Q: What does DFT-LDA give for a sheet of Sb2S2Te?
A: The ionization potential (IP) is 6.08 eV.

Q: What does r²SCAN+U give for UNaCs₂Br₆ in Fm3̄m, No. 225?
A: The μ_0M_s is 0.091 T.

Task: estimate the HSEsol result for the (0 1 0) surface plane of Ge₂Si₅C in Cm, No. 8 (3.7 Å thick layer).
Answer: calculated bandgap 0.57 eV

In experiments on SiO2 (P42/mnm), the optical gap is 8.75 eV (single crystal, 290 K, optical absorption threshold).
Task: estimate the r2SCAN meta-GGA result for SiO2 in C2221.
Answer: calculated E_g^dir 6.32 eV

Q: What does r2SCAN meta-GGA give for ordered AgIn₀.₅Al₀.₅ in C2/m, No. 12?
A: The ħω_p is 8.00 eV, the root-mean-square Fermi velocity is 12.1 ×10⁵ m/s, the λ × ρ_0 is 9.73 ×10⁻¹⁶ Ω m², the ħω_p,min is 6.74 eV, the maximum Drude plasma frequency is 8.95 eV and the product of resistivity and electron mean free path along the most favourable axis is 8.21 ×10⁻¹⁶ Ω m².

Q: What does r2SCAN meta-GGA give for PaYGe₂O₈ in I4̄m2, No. 119?
A: The G is 67.3 GPa, the Young's modulus is 179 GPa, the Poisson coefficient is 0.33, the D_calc is 6.23 g/cm^3, the bulk modulus is 175 GPa and the A^U is 1.7.

Task: estimate the r2SCAN meta-GGA result for ordered Hf₀.₅Zr₁.₅Sn in P4̄m2, No. 115.
Answer: N_5d(E_F) of Hf in states/(eV·Hf atom) 0.94, N_4d(E_F) of Zr in states/(eV·Zr atom) 0.85, N_5s(E_F) of Sn in states/(eV·Sn atom) 0.007 and N_5p(E_F) of Sn in states/(eV·Sn atom) 0.13

Q: What does optPBE-vdW give for Ge₂C in I4̄m2, No. 119?
A: The electronic DOS in a window of about ±0.2 eV centered on the Fermi energy is 0.043 states/eV per atom.

Task: estimate the r2SCAN meta-GGA result for Pt₃Rh₄ in Imm2, No. 44 (remark: metallic, and in good metals electrons carry most of the heat).
Answer: Pugh ratio (K/G) 2.24, longitudinal speed of sound 5.13 km/s, shear sound velocity 2.71 km/s, average sound speed v_avg 3.03 km/s, Debye temperature θ_D 371 K and minimum lattice thermal conductivity κ_min 0.99 W/(m·K)

Q: What does HSE06+D3 give for PdSe2Br2Cl4 in P-1 (at 4 GPa)?
A: The lowest zone-centre optic mode frequency (negative when imaginary) is 48.83 cm^-1.

Q: What does r2SCAN meta-GGA give for PdSb₂O₆ in P3̄1m, No. 162?
A: The maximum local magnetic moment is 1.37 Bohr magnetons, the μ_0M_s is 0.00 T and the magnetic energy difference ΔE = E_other − E_FM (lowest-energy other order) is -36 meV per magnetic atom.

Task: estimate the r2SCAN meta-GGA result for the (1 0 0) surface plane of ZnZr₃ in Pm3̄n, No. 223 (top layer a half-occupied layer of Zr, then Zr₂Zn).
Answer: surface energy 1.81 J/m²

Task: estimate the r²SCAN+rVV10 result for Ta3Te5 in P21/m.
Answer: E_form -0.37 eV atom⁻¹

Task: estimate the r²SCAN+U result for VZnO₃ in C2/c, No. 15.
Answer: pressure derivative of the band gap -10.0 meV/GPa, calculated slope of E_g versus the natural logarithm of volume 1.74 eV, calculated a_V (lowest direct gap) 1.82 eV, relative change in magnetic moment per unit volumetric strain, (dM/M)/(dV/V) 0.36 and bulk modulus 174 GPa

Q: What does r2SCAN meta-GGA give for K₆Si₂O₇ in P2₁/c, No. 14 (300 K)?
A: The lattice thermal conductivity along the b axis within a single 100 nm grain is 0.90 W/(m·K) and the intragrain lattice thermal conductivity along c for a grain size of 100 nm is 0.83 W/(m·K).

Task: estimate the SevenNet-l3i5 (machine-learned potential) result for Au₃Pd₂Ca₂ in C2/m, No. 12.
Answer: lowest zone-centre optic mode frequency (negative when imaginary) 46.15 cm^-1